Calculated properties

When Li2AgUO4 in No. 139 is calculated with r2SCAN+U, the mass density is 7.30 g/cm^3. We ran linear response in PBEsol on Ti2AuC in No. 194 and found that its electron-phonon coupling strength is 0.56. When Ag4PbSnTe4 in No. 99 is calculated with HSEsol, the energy relative to the most stable decomposition products is 21 meV per atom. We ran r2SCAN+rVV10 on Li5Sn2 in No. 166 and found that its total magnetic moment per atom is 0.0 μB/atom. When Cs2HfF6 in No. 164 is calculated with DFT (PBEsol), the mass density is 5.33 g/cm^3. We ran DFT (PBEsol) on defect chalcopyrite ZnGa2Se4 and found that its lattice parameter a is 5.505 Å, its unit-cell edge length c is 10.87 Å and its Ga–neighbour distance averaged over the 4 closest atoms is 2.424 Å. Measurements on it find a = 5.496, c = 10.99 Å (thiogallate). When GeTa4O12 in I-4 is calculated with PET-OMAD, the isochoric thermal pressure coefficient γV (ML potential, 300 K) is 0.69 MPa/K. We ran PBE+D3 on hexagonal Li3P in No. 194 and found that its directionally averaged hole effective mass (harmonic mean) is 0.677 m₀. When YPb3S4 in No. 221 is calculated with DFT-LDA, the volume per atom is 24 Å³/atom. When RbFe2SbTe2 in No. 63 is calculated with DFT (PBE), the mass density is 5.15 g/cm^3, the energy relative to the most stable decomposition products is 129 meV per atom, the cohesion energy is 3.26 eV atom⁻¹ and the density of states at the Fermi level is 0.59 per eV per atom. When RbKCu2F6 in P4/nbm is calculated with r2SCAN meta-GGA, the calculated energy band gap is 1.4 eV. We ran HSE06 hybrid DFT on the point defect V_Al^× in Sc2GaAlO6 in No. 146 (40 atoms/cell) and found that its calculated width of the largest electronic gap close to EF is 4.529 eV, its calculated HOMO-LUMO energy gap ΔEHL is 1.615 eV, its total spin magnetic moment of the cell is 3 μ_B and its maximum local spin moment is 0.532 μ_B. We ran PBE+D3(BJ) on a two-dimensional crystal of Ce2TeI2 (180°-twisted bilayer, I-on-I stacking) and found that its DOS within ~0.2 eV of EF is 2.596 states/eV per atom, its DOS spin polarization near EF is 80.83 %, its maximum local spin moment is 1.035 μ_B and its bilayer E_bind per unit area is 0.176 J/m². When YScAl2O6 in No. 164 (+1% (10-10) biaxial strain, out-of-plane dimension fixed) is calculated with DFT (PBE), the directionally averaged hole effective mass (harmonic mean) is 1.219 m₀, the energy difference ΔE with respect to the unstrained lattice is 2.602 meV per atom and the mean in-plane normal stress in the tension-positive convention is 4.015 GPa. We ran r2SCAN meta-GGA on Al5MoN4 in No. 156 and found that its mass density is 4.07 g/cm^3, its energy relative to the most stable decomposition products is 223 meV per atom, its cohesion energy is 5.42 eV atom⁻¹ and its density of states at the Fermi level is 0.13 per eV per atom. We ran phonons alone in r2SCAN, at 300 K on V2Ru in I4/mmm and found that its r2SCAN electron mean free path at room temperature is 8.7 nm. We ran r2SCAN+rVV10 on Cs2RuO4 in No. 12 and found that its enthalpy of formation is -1.5 eV atom⁻¹. We ran DFT (PBEsol) on NbSiAs in No. 129 and found that its (ρλ)_c is 63.60 10⁻¹⁶ Ω m². When a two-dimensional crystal of ordered GaTe0.5Se0.5 in No. 164 (1-layer slab) is calculated with PET-OMAD-S+D3(BJ) (machine-learned potential), the cleaving energy is 0.5 J/m². We ran HSE06 hybrid DFT on ZnAuGaO3 in No. 160 and found that its calculated energy band gap is 0.9 eV. When alpha-TiNBr in Pmmn is calculated with DD-r2SCANH with spin-orbit coupling, the offset of the lowest direct gap above the band gap computed with DD-r²SCANH is 0.00 eV. When Mo in Im-3m is calculated with DFT (PBE), the volume per atom is 16 Å³/atom. When it is measured, the volume is 15.58 Å³/atom (diffraction). When LiZn4P3 in No. 160 is calculated with r2SCAN+rVV10, the frequency of the softest optical mode at the Brillouin-zone center is 51 cm-1, the top of the phonon spectrum at Γ with the LO–TO correction applied is 374 cm-1 and the mean polar phonon frequency is 92 cm-1. When a two-dimensional crystal of ordered SnS1.5Se0.5 in No. 8 (layer count 4) is calculated with PBE+D3(BJ) (remark: doubtful: the cell may not be fully relaxed), the cleaving energy is 0.3 J/m². When Na8PdBi7Sb2 in Pmma (wavelength: 633, thickness: 10) is calculated with r2SCAN+rVV10, the reflectivity difference ΔR between polarisations at λ = 633 nm is 65 points. We ran r2SCAN meta-GGA on CaZnIn in No. 189 and found that its mass density is 5.19 g/cm^3, its cohesion energy is 2.40 eV atom⁻¹ and its density of states at the Fermi level is 0.45 per eV per atom. We ran r2SCAN+rVV10 on RuAs2P2 in No. 14 and found that its total magnetic moment per atom is 0.0 μB/atom. We ran PET-MAD-S 1.6 (machine-learned potential) on the point defect As_Si (site 1 of 7) in ordered Ge0.125Si0.875 in No. 6 (1 in every 28 substituted) and found that its ΔE_sub is 0.1 eV. When KBaSb in No. 216 is calculated with r2SCAN+rVV10 with independent particles and HSE06's gap, where absorption reaches 1 per μm (remark: by direct transitions alone, 0.15 eV above the indirect gap), the photon energy at which the absorption coefficient reaches 1 μm⁻¹ is 1.97 eV. When TiTaC2 in No. 123 is calculated with PET-OMat-S (machine-learned potential), the enthalpy of formation is -0.8 eV atom⁻¹. We ran r2SCAN+U on Fe9Si3O16 in No. 6 and found that its enthalpy of formation is -2.0 eV atom⁻¹. When NaSbSe2 in No. 166 is calculated with DFT (PBEsol), the elastic stiffness coefficient c33 is 53.32 GPa, the elastic stiffness coefficient c44 is 23.26 GPa, the ν_VRH is 0.255, the longitudinal wave velocity of the polycrystalline aggregate is 3.761 km s⁻¹, the vt (polycrystal) is 2.156 km s⁻¹ and the θD^el is 242.7 K.